{"compound": "CaB5O7F3", "space_group": "Cmc21", "method": "DFT (r2SCAN)", "convex hull distance ΔE_hull [meV atom⁻¹]": 0.0, "atomisation energy per atom [eV/atom]": 6.42, "volumetric mass density [g/cc]": 2.65}
{"compound": "iron indium oxide (FeIn₂O₄)", "space_group": "I4₁/amd, no. 141", "method": "r²SCAN+U", "convex hull distance ΔE_hull [meV atom⁻¹]": 36, "volumetric mass density [g/cc]": 6.38}
{"compound": "C₁₁H₁₄BrKN₄O₂Pt", "space_group": "C2/m, no. 12", "method": "r²SCAN+rVV10", "convex hull distance ΔE_hull [meV atom⁻¹]": 220, "atomisation energy per atom [eV/atom]": 4.68, "volumetric mass density [g/cc]": 2.53, "E_form (SOC) [eV/atom]": -0.238}
{"compound": "Ti2O3", "space_group": "C2/m", "method": "r²SCAN+U", "convex hull distance ΔE_hull [meV atom⁻¹]": 9, "volumetric mass density [g/cc]": 4.30, "experiment": "Ti2O3 (trigonal, R-3c): density 4.6 g/cm³"}
{"compound": "barium tin sulfide (Ba₂SnS₄)", "space_group": "P2₁/c, no. 14", "method": "r²SCAN+rVV10", "convex hull distance ΔE_hull [meV atom⁻¹]": 0.0, "atomisation energy per atom [eV/atom]": 4.60, "volumetric mass density [g/cc]": 4.31, "E_form (SOC) [eV/atom]": -1.706, "experiment": "density 4.09 g/cm³ (α, monoclinic, directly measured density)"}
{"compound": "sodium mercury manganese chloride (NaHg₂MnCl₈)", "space_group": "P1̄, no. 2", "method": "r²SCAN+U+rVV10", "convex hull distance ΔE_hull [meV atom⁻¹]": 27, "volumetric mass density [g/cc]": 4.31, "E_form (SOC) [eV/atom]": -1.121}
{"compound": "K2NaGaP2", "space_group": "Ibam", "method": "r²SCAN+rVV10", "convex hull distance ΔE_hull [meV atom⁻¹]": 0.0, "atomisation energy per atom [eV/atom]": 2.79, "volumetric mass density [g/cc]": 2.59, "experiment": "density 2.521 g/cm³ (orthorhombic, X-ray density)"}
{"compound": "ferroelectric caesium dihydrogen arsenate", "method": "DFT (r2SCAN)", "convex hull distance ΔE_hull [meV atom⁻¹]": 0.0, "atomisation energy per atom [eV/atom]": 3.92, "volumetric mass density [g/cc]": 3.55, "experiment": "CsH2AsO4 (I-42d): density 3.53 g/cm³ (single crystal)"}
{"compound": "Mg₃Rb₂SiAs₄", "space_group": "C222, no. 21", "method": "r²SCAN+rVV10", "convex hull distance ΔE_hull [meV atom⁻¹]": 0.0, "atomisation energy per atom [eV/atom]": 3.11, "volumetric mass density [g/cc]": 3.58}
{"compound": "Tl3La2CeS6", "space_group": "C2/m", "method": "r²SCAN+rVV10", "convex hull distance ΔE_hull [meV atom⁻¹]": 6, "atomisation energy per atom [eV/atom]": 4.91, "volumetric mass density [g/cc]": 5.92, "E_form (SOC) [eV/atom]": -1.677}
{"compound": "sodium promethium yttrium sulfide (Na₂PmYS₄)", "space_group": "P2/m, no. 10", "method": "DFT (r2SCAN)", "remark": "4f levels left out", "convex hull distance ΔE_hull [meV atom⁻¹]": 4, "volumetric mass density [g/cc]": 3.62}
{"compound": "PbIn2Cl4", "space_group": "Pbam", "method": "r²SCAN+rVV10", "convex hull distance ΔE_hull [meV atom⁻¹]": 57, "atomisation energy per atom [eV/atom]": 3.10, "volumetric mass density [g/cc]": 4.37, "E_form (SOC) [eV/atom]": -1.098}
{"compound": "thallium gadolinium copper sulfide (TlGd₂CuS₄)", "space_group": "Cmcm, no. 63", "method": "DFT (r2SCAN)", "convex hull distance ΔE_hull [meV atom⁻¹]": 0.0, "atomisation energy per atom [eV/atom]": 4.89, "volumetric mass density [g/cc]": 6.27, "E_form (SOC) [eV/atom]": -1.637}
{"compound": "iridium vanadium oxide (IrV₃O₉)", "space_group": "C2/c, no. 15", "method": "r²SCAN+U", "convex hull distance ΔE_hull [meV atom⁻¹]": 17, "volumetric mass density [g/cc]": 4.07, "E_form (SOC) [eV/atom]": -2.037}
{"compound": "M'-yttrium orthotantalate", "space_group": "P2/c, no. 13", "method": "DFT (r2SCAN)", "convex hull distance ΔE_hull [meV atom⁻¹]": 0.0, "atomisation energy per atom [eV/atom]": 7.47, "volumetric mass density [g/cc]": 7.53, "E_form (SOC) [eV/atom]": -3.561, "experiment": "formation enthalpy -2067 kJ/mol (M' monoclinic, powder, 298 K, oxide melt solution calorimetry with literature oxide enthalpies); YTaO4 (M' monoclinic, P2/c): density 7.55 g/cm³ (lightly doped phosphor)"}
{"compound": "copper cadmium gallium sulfide (CuCdGaS₃)", "space_group": "Cm, no. 8", "method": "DFT (r2SCAN)", "convex hull distance ΔE_hull [meV atom⁻¹]": 28, "atomisation energy per atom [eV/atom]": 3.49, "volumetric mass density [g/cc]": 4.58}